Simulation summary

We ran r²SCAN on La2WN3 (Immm) and found that its mean Bader basin volume V_Bader of La is 19.2 Å^3, its mean Bader basin volume V_Bader of W is 15.7 Å^3 and its mean Bader basin volume V_Bader of N is 13.8 Å^3.
We ran r2SCAN+rVV10 with HSE06 band edges on cubic ZnS (100) on top of CaO (100) and found that its hole barrier from ZnS into CaO is 1.17 eV and its electron barrier from CaO into ZnS is -0.734 eV.
We ran HSE on Mg2Pd9Sn (P4/mmm) and found that its calculated band gap is 0.00 eV.
When an AgMg (110) coating on Ti2N (101) (anti-rutile structure) is calculated with r2SCAN+rVV10, the ideal work of separation (W_sep) is 2.24 J m⁻², the adhesion work (no more than twice the surface energy of the metal) is 2.18 J m⁻², the θc is 0 deg and the interfacial distance is 1.94 Å.
When Ni3Zn2Sb4 (P3m1) is calculated with a learned potential, on a structure that the potential relaxed and DFT didn't, the V_MLIP (MLIP-relaxed geometry, not DFT-relaxed) is 18.24 Å^3/atom, the MLFF formation energy E_form of the MLFF-optimised structure without DFT re-optimisation is -0.225 eV/atom and the MLIP energy above competing phases (MLIP-relaxed structure, no DFT relaxation) is 62 meV atom⁻¹.
When P4/nmm PrSF(001) on I4/mmm CaO2(001) is calculated with r2SCAN+rVV10, the separation work is 0.593 J m⁻², the shortest interatomic distance across the interface is 2.47 Å and the interface dipole Δ is 1.57 eV.
When SrPd4Ge (C2/m) is calculated with r²SCAN, the mean net atomic charge of Sr from Bader analysis is 1.42 e, the mean net atomic charge of Pd from Bader analysis is -0.43 e and the mean net atomic charge of Ge from Bader analysis is 0.31 e.
We ran r²SCAN on CsNaPH (P3m1) (under 1 GPa) and found that its volumetric strain is -5.519 %.
We ran r²SCAN on NdAu2Ge2 (I4/mmm) and found that its real relative permittivity (n² − k²) at 633 nm is 1.1 and its Im(ε) at 633 nm is 17.
We ran r²SCAN on Zr5Al2C2N (R-3m) and found that its density is 5.622 g cm⁻³, its ⟨dNN⟩ is 2.423 Å, its lattice constant a is 3.311 Å, its c-axis length is 51.16 Å and its mean distance between the Zr site and its first-shell neighbors is 2.304 Å.
As measured, CuSbS2 (Pnma) has a formation enthalpy of -127 kJ/mol (at 298 K, by electromotive force measurements). We ran vdW-DF-cx on chalcostibite copper antimony disulfide and found that its formation energy from the elements is -0.29 eV/atom.
We ran r2SCAN+rVV10 on Ba2Pd3AgSb4 (P-4m2) and found that its real relative permittivity (n² − k²) at 633 nm is -4.0 and its Im(ε) at 633 nm is 7.7.
When Ga3Al3P4As2 (P-4m2) is calculated with GGA-PBEsol, the calculated largest gap near EF is 1.292 eV and the calculated HOMO-LUMO energy gap ΔEHL is 1.292 eV.
When AgZnGa2 (Pmna) is calculated with r²SCAN, the plasma frequency is 7.75 eV, the rms Fermi velocity ⟨v_F²⟩^(1/2) is 11.5 ×10⁵ m/s, the figure of merit ρ0λ is 9.97 ×10⁻¹⁶ Ω m², the minimum plasma frequency is 7.36 eV, the plasma frequency along the direction where it is highest is 8.45 eV and the resistivity–mean free path product along the best axis is 8.95 ×10⁻¹⁶ Ω m².
We ran PBEsol with spin–orbit coupling on Nb3AsTe3 (P63/m) and found that its TCR at 300 K is 0.36 % per K, its 77 K resistivity is 15 μΩ·cm, its ρ_wire (8 nm, 300 K, best of three axes) is 79 μΩ·cm, its current-weighted carrier mean free path ℓ (300 K) is 5.9 nm, its Drude lifetime τD at T = 300 K is 18 fs and its κe (Wiedemann–Franz, 300 K) is 7.7 W/(m K).
We ran r²SCAN on RbAcHgO3 (P21/m) and found that its Ac 5f electron count per atom (filled states) is 0.5, its mean energy of the filled actinium 5f states measured from the valence band edge is -1.17 eV, its O 2p electron count per atom (filled states) is 5.0 and its mean energy of the filled oxygen 2p states measured from the valence band edge is -1.27 eV.
We ran r2SCAN shifted to the HSE06 gap on ScPaTiO6 (P-31c) and found that its ordinary refractive index at 589 nm is 2.26 and its nc(589 nm) is 2.22.
We ran r2SCAN+rVV10 on a-Si0.52Li0.35Al0.13O1.41 (remark: a learned potential made the glass) and found that its density is 2.364 g cm⁻³, its elastic modulus is 69.580 GPa, its average cation coordination number is 3.964, its mean bond length is 1.782 Å and its ΔE_form is -2.879 eV/atom.
We ran GGA-PBEsol on the (100) ScCoC2 surface (P4/nmm) (t_film = 8.3 Å) and found that its surface formation energy is 2.47 J m⁻².
We ran r²SCAN on La3Au9Ga2 (Immm) and found that its calculated band gap is 0.00 eV.
We ran r2SCAN+rVV10 on PbF2 (110) on top of AlSb (110) and found that its separation work is 1.26 J m⁻², its shortest interatomic distance across the interface is 1.74 Å and its interface dipole Δ is -1.23 eV.
When iron(III) iodate (P63) is calculated with r2SCAN shifted to the HSE06 gap, the static refractive index n(0) is 2.01, the electronic dielectric constant is 4.05, the real part of the complex refractive index at 589 nm is 2.07, the Δn(λ → ∞) is 0.168, the Δn(589 nm) is 0.189 and the Abbe number Vd is 23.
When SrSn2 (C2/m) is calculated with GGA-PBEsol, the formation energy from the elements is -0.55 eV/atom.
When LaRh (010) on top of SnO2 (110) is calculated with r2SCAN+rVV10, the shortest interatomic distance across the interface is 2.29 Å and the interface dipole Δ is -3.15 eV.
We ran Vashishta (force field) on indium phosphide (sheared by +2.25% between the [001] and [110] axes) and found that its strain energy per atom is 1.479 meV atom⁻¹ and its shear stress is 0.833 GPa.
In the lab, C6H7NS (P-1) shows a volume of 10.56 Å³/atom (293 K, diffraction). We ran r2SCAN+rVV10 on C6H7NS (P-1) and found that its V/N is 9.8 Å^3/atom.
When LiSi2B (P42/nmc) is calculated with HSE06 with spin–orbit coupling, the undoped Seebeck coefficient α at 900 K (scattering rate ∝ DOS) is 841 uV/K.
When CaVO2 (Fd-3m) is calculated with r²SCAN, the maximum on-site magnetic moment is 2.13 Bohr magnetons, the magnetization is 0.00 T and the magnetic energy difference ΔE = E_other − EFM (lowest-energy other order) is -202 meV per magnetic atom.
When the Au (111)/RbI (100) interface is calculated with r2SCAN+rVV10 with HSE06 band edges (remark: this method failed a lab check: a barrier's change between two metals on one substrate), the electron Schottky barrier is 2.59 eV and the hole Schottky barrier is 2.02 eV.
We ran r²SCAN on Na3HfV2Se6 (C2/m) and found that its electron effective mass along b is 25 mₑ and its electron effective mass at 2° from the a axis is 37 mₑ.
When Li_Zn in Ag2ZnGeSe4 (I-4) is calculated with r2SCAN with HSE06 band edges, the transition level ε(0/-) measured from the VBM is 0.04 eV and the transition level ε(0/-) measured down from the CBM is 1.21 eV.
When CuCrTiSe4 (Imma) is calculated with Meep, on r2SCAN, the wire grid polarizer contrast ratio at 365 nm is 25.7 dB and the pass-axis transmittance of the wire grid at 365 nm is 66 %.